Crystal & Space group & System & Functional & Remark & Result & expt. \\
\hline
triclinic C13H11BrN2O & P-1, #2 & - & r²SCAN+rVV10 & - & B/G 3.35; longitudinal sound velocity v_L 3.04 km s⁻¹; shear wave velocity 1.40 km s⁻¹; average elastic wave velocity v_m 1.58 km s⁻¹; θ_Debye 219 K; κ_min 0.71 W m-1 K-1 & - \\
Y2O2Te & I4/mmm & - & DFT (LDA) & - & calculated direct gap E_g,dir 2.260 eV & - \\
Ti5Si3 & P63/mcm & - & vdW-DF2 & - & ΔE_f -0.53 eV per atom & formation enthalpy -580 kJ/mol (298 K) \\
Li3AgCl4 & R3m & - & r²SCAN50+SOC & - & calculated band gap 7.18 eV & - \\
monoclinic Sb2 Te3 & C2/m, #12 & - & DFT-HSE06 & - & calculated lowest direct bandgap 0.78 eV; calculated band-gap energy (incl. SOC) 0.42 eV; calculated spin-orbit-corrected direct band-gap energy 0.57 eV & Sb2 Te3 (layered quintuple-layer structure, R-3m): band gap 0.2 eV (scanning tunneling spectroscopy) \\
kyanite (Al2SiO5) & P-1, #2 & Mg incorporated on the Al sublattice (MgAl), atomic position 2i: 0.45, 0.7, 0.7 & r²SCAN with HSE06 band edges & further charges may be stable & zero-phonon line for electron capture in charge state 0 6.21 eV; Franck–Condon shift for electron capture at charge 0 1.46 eV; average phonon energy ⟨ħω⟩ for electron trapping at a defect of charge 0 86 meV; lower-bound Huang-Rhys factor for capture of an electron by the defect with charge 0 17.1; classical nonradiative multiphonon (NMP) barrier for electron capture in charge state 0 3.85 eV; PL band maximum ħω_max for radiative capture of a CBM electron in charge state 0 4.74 eV & - \\
monoclinic Mg5 O1 Pb2 Sr1 & Cm, #8 & - & DFT-HSE06 & - & cell volume per atom 22.6 Å^3/atom & - \\
Cd3ZnSe4 & P-43m & self-trapped hole & r²SCAN+rVV10 & no self-trapped carrier was found & polaron binding energy 0.00 eV & - \\
monoclinic C5H10CuO6 & P21, #4 & (10-1) surface plane, H (out of H3O4) termination above H2O4 (out of H3O4) and H, from the bulk band edges & DFT-HSE06 & - & E_vac − E_VBM 7.00 eV & - \\
monoclinic Bi1 Ge1 K1 S4 & P21/c, #14 & evaluated at temperature T = 300 K & r²SCAN+rVV10 & - & phonon thermal conductivity in the a direction inside one 100 nm grain 0.61 W m-1 K-1; single-grain lattice thermal conductivity κ_l (b axis, 100 nm grain) 0.45 W m-1 K-1; phonon thermal conductivity in the c direction inside one 100 nm grain 0.36 W m-1 K-1 & - \\
triclinic C4 Ca1 Co3 O12 & P1, #1 & - & r²SCAN+U & - & cell volume per atom 10.3 Å^3/atom & - \\
hexagonal As1 Cl1 Hg3 S4 & P63mc, #186 & - & DFT-r2SCAN & - & calculated dE_g/d ln V 1.54 eV; calculated direct band gap deformation potential ∂E_g,dir/∂ln V 0.29 eV & - \\
monoclinic F6 K1 Na1 Nb1 & C2/c, #15 & - & DFT-r2SCAN & - & magnitude of the Na quadrupole coupling constant 1.07 MHz; max. NQR freq. (Na) 0.533 MHz; niobium electric field gradient (V_zz) -13.5 ×10²¹ V/m²; η_Q(Nb) 0.50; magnitude of the Nb quadrupole coupling constant 104 MHz; max. NQR freq. (Nb) 17.0 MHz & - \\
cubic Ir1 Si1 Ta1 & F-43m, #216 & - & DFT-r2SCAN & - & average electron effective mass 0.28 m_0 & - \\
cubic Ag1 Pt1 Sc2 & Fm-3m, #225 & - & DFT-r2SCAN & - & average Bader charge of Sc 1.63 e; average Bader charge of Pt -2.18 e; average Bader charge of Ag -1.07 e & - \\
MnCo2Zn & Imm2 & - & DFT-r2SCAN & - & magnitude of the Zn quadrupole coupling constant 8.69 MHz; max. NQR freq. (Zn) 2.58 MHz & - \\
monoclinic Cu3 S3 V1 & C2/m, #12 & - & r²SCAN+rVV10 & - & highest magnetic moment on any atom 1.92 Bohr magnetons; magnetic polarization J 0.22 T; absolute value of the spin polarization at E_F 99 %; energy by which FM order is favored over the best competing order 7.5 meV per magnetic atom & - \\
fibrous red P & P-1, #2 & C at a substitutional site (CP), atomic position 2i: 0.04, 0.1, 0.35 & DD-RSH-CAM & further charges may be stable & trap level E_t − E_v (0/-1) 1.17 eV; trap depth E_c − E_t (0/-1) 1.33 eV & - \\
orthorhombic Ge1 K1 Li1 O3 & Cmcm, #63 & - & DFT-r2SCAN & - & average electron effective mass 0.50 m_0 & - \\
Sc3GaO6 & R-3 & Mg on Ga's site, site 3b at 0 0 0.5 & r²SCAN with HSE06 band edges & further charges may be stable & free-to-bound emission linewidth at 300 K (electron capture in charge state 0) 0.65 eV & - \\
orthorhombic Ca2 In5 Ir3 & Cmc21, #36 & - & DFT-r2SCAN & - & ΔE_f -0.45 eV per atom & - \\
monoclinic Ni1 Pt1 Si2 & P21/m, #11 & evaluated at temperature T = 600 K & DFT-r2SCAN & - & cubic-to-harmonic force ratio in percent at classical thermal displacements 25; percentage contribution of four-phonon processes to the scattering of heat-carrying phonons 9; coherences' conductivity κ_C as a percentage of total lattice thermal conductivity 6 & - \\
orthorhombic As4 B1 In3 & Imm2, #44 & - & PET-MAD-S 1.6 (machine-learned potential) & without LO-TO splitting & highest optical phonon frequency at Γ 832 cm-1 & - \\
triclinic As1 Cu2 Fe1 O6 & P1, #1 & - & r²SCAN+U & - & Weiss temperature -66 K & - \\